Calculated properties

B3PW91 gives rock-salt barium selenide (space group Fm-3m) a calculated band gap of 3.2 eV. In the lab, BaSe (Fm-3m) shows a band gap of 3.58 eV. PBE predicts that tetragonal Al2 Pt2 Y1 (space group I4/mmm) (wavelength: 633, thickness: 10) has a minimum plasma energy over polarizations of 5.04 eV, a reflectivity R(λ = 633 nm) of 67 %, a −ε′/ε″ (633 nm) of 0.95, a lightness in CIE L*a*b* colour space of 81, an a* of -1 and a color coordinate b* of 21. r2SCAN gives monoclinic Cu3 Lu4 O12 Zn1 (space group Pm) a ρ of 8.18 g/cc, a formation energy ΔE_cp relative to the most competing phases of 89 meV/atom, an E_coh of 5.50 eV/atom and an electronic DOS g(E_F) of 0.08 per eV per atom. r²SCAN+U gives tetragonal Ac2 Ni2 O5 (space group P4/mmm) a volume per atom of 13 Å3/atom.